Simulation summary

r2SCAN+rVV10 run on ordered SrTe0.8Se0.2 in I4/mmm, No. 139 finished: 11 component of the elastic stiffness tensor in Voigt notation = 68.4 GPa, 12 component of the elastic stiffness tensor in Voigt notation = 33.9 GPa, 13 component of the elastic stiffness tensor in Voigt notation = 11.2 GPa, 33 component of the elastic stiffness tensor in Voigt notation = 92.2 GPa, 44 component of the elastic stiffness tensor in Voigt notation = 17.2 GPa, 66 component of the elastic stiffness tensor in Voigt notation = 40.2 GPa
r2SCAN run on Mg2Pt9Ga in P4/mmm, No. 123 finished: spectral position of the reflectivity minimum = 640 nm, reflectance R(λ_dip) = 57 %
r2SCAN run on CaPd4Sn6 in I-42m, No. 121 finished: plasma energy = 3.82 eV, √⟨v_F²⟩ = 4.80 ×10⁵ m/s, product of resistivity and mean free path = 18.1 ×10⁻¹⁶ Ω m², minimum plasma frequency = 3.11 eV, ωp,max = 4.13 eV, ρλ along the most favorable axis = 15.4 ×10⁻¹⁶ Ω m²
Stillinger-Weber (force field) run on CdHg3Se3Te in R3m finished: second-order elastic constant C44 = 17.77 GPa, Voigt-Reuss-Hill Poisson ratio ν_VRH = 0.324, polycrystalline longitudinal sound velocity = 3.152 km/s, vt (polycrystal) = 1.609 km/s, elastic Debye temperature θD = 173.8 K
the study of a defect (r2SCAN+rVV10, along one configuration coordinate) run on Au2(SeO3)2(SeO4) in Cmc21, Mo on Se's site finished: defect luminescence FWHM at 300 K = 0.67 eV, defect electron-phonon coupling strength (Huang-Rhys S) = 16.7
r2SCAN run on Ca8PdGa2 in C2/m finished: principal EFG component Vzz at the Pd site = -3.33 ×10²¹ V/m², ηQ(Pd) = 0.04, magnitude of CQ(Pd) = 53.2 MHz, Pd NQR frequency ν_NQR (highest line) = 16.0 MHz, principal EFG component Vzz at the Ga site = -4.91 ×10²¹ V/m², ηQ(Ga) = 0.49
r2SCAN+rVV10 run on K2Na2SeS in P4mm, No. 99 finished: average net Bader charge per K atom = 0.78 e, average net Bader charge per Na atom = 0.81 e, average net Bader charge per Se atom = -1.58 e, average net Bader charge per S atom = -1.61 e
r2SCAN + spin-orbit coupling run on Ba2HgO2At2 in C2/m finished: spin-splitting energy ΔE (VB) = 0.00 meV, valence-band linear Rashba/Dresselhaus spin-splitting coefficient = 0.00 eV Å, conduction-band spin splitting = 0.00 meV, CB spin-splitting coefficient α = 0.00 eV Å
MACE-MPA-0 (machine-learned potential) run on Ti4Ir in I4/m, No. 87 finished: lowest optical phonon frequency at Γ (imaginary shown as negative) = 119.6 1/cm
r2SCAN+rVV10 with HSE06 band edges run on SiSeS in P2_1/c, No. 14, Al at the Si position finished: zero-phonon line (ZPL) for electron capture at q = 0 = 2.62 eV, E_rel (e⁻ capture at q = 0) = 0.66 eV, mean phonon energy ħω for electron capture at q = 0 = 33 meV, lower bound on the electron–phonon coupling strength (Huang–Rhys S) for electron capture at defect charge 0 = 19.7, configuration-coordinate crossing-point barrier for electron capture by the 0 charge state = 1.46 eV, Eem (radiative e⁻ capture, initial charge 0) = 1.96 eV
r2SCAN+rVV10 run on Cmcm ScGe(111) on P42/mnm TiO2(110) (remark: this method failed a lab check: work of separation) finished: work of separation = 1.38 J/m^2
r2SCAN+rVV10 run on hexagonal Ru (10-11) on top of tetragonal Hf3Te2 (001) finished: work of separation = 1.83 J/m^2, shortest distance across the interface = 2.56 Å, contact potential difference Φ(Ru) − Φ(Hf3Te2) = 0.898 eV
PBEsol+D3 run on C2H8FN4O4P in Cc, No. 9, -1.5% uniaxial strain along [001] finished: calculated Eg = 5.04 eV
r2SCAN run on SrCa5O6 in C2/m, No. 12, (10-1) surface plane, top layer SrCa5O6, then SrCa5O6, from the bulk band edges finished: surface electron affinity = 0.15 eV
HSE06 run on Cs3PuF7 in Cm finished: calculated Eg = 4.10 eV
r2SCAN run on La3Co2In3 in C2/m, No. 12 finished: principal EFG component Vzz at the Co site = 9.85 ×10²¹ V/m², ηQ(Co) = 0.14, magnitude of CQ(Co) = 100 MHz, Co NQR frequency ν_NQR (highest line) = 21.4 MHz
r2SCAN run on MnScInS3 in Pnma, No. 62 finished: average net Bader charge per Mn atom = 1.14 e, average net Bader charge per Sc atom = 1.86 e, average net Bader charge per In atom = 0.66 e, average net Bader charge per S atom = -1.22 e
r2SCAN run on Mn6FeCo5 in Immm finished: bulk modulus K = 171 GPa
HSE06 run on TlBiO3 in Pcca, No. 54 finished: calculated Eg = 1.75 eV
r2SCAN+rVV10 run on C8H6ClN2S2 in P2_1, No. 4 finished: average net Bader charge per C atom = 0.14 e, average net Bader charge per H atom = 0.06 e, average net Bader charge per N atom = -1.35 e, average net Bader charge per S atom = 0.71 e, average net Bader charge per Cl atom = -0.25 e
HSE06 run on beta-Si3N4 in P6_3/m, No. 176, defect pair of O at the N position and Hf at the Si position finished: complex binding energy for Fermi level at the valence band maximum (> 0 is attractive) = 0.71 eV, complex binding energy for Fermi level in the middle of the gap (> 0 is attractive) = 0.71 eV
HSE06 + spin-orbit coupling run on Sb2Se3 in R-3c, No. 167 finished: undoped Seebeck coefficient at 300 K in the density-of-states scattering model = 401 uV/K, undoped Seebeck coefficient at 600 K in the density-of-states scattering model = 245 uV/K, undoped Seebeck coefficient at 900 K in the density-of-states scattering model = 184 uV/K
r2SCAN+rVV10 with HSE06 band edges run on rhombohedral LiCoO2 (10-14)/tetragonal SnF4 (001) heterointerface finished: valence band offset (LiCoO2 relative to SnF4) = 3.58 eV, conduction band offset (LiCoO2 relative to SnF4) = 2.29 eV
PET-OMat-S (machine-learned potential) run on C40 TaSi2 in P6_422, No. 181 finished: V/N = 14.7 Å³ per atom [expt.: volume = 14.47 Å³/atom (diffraction)]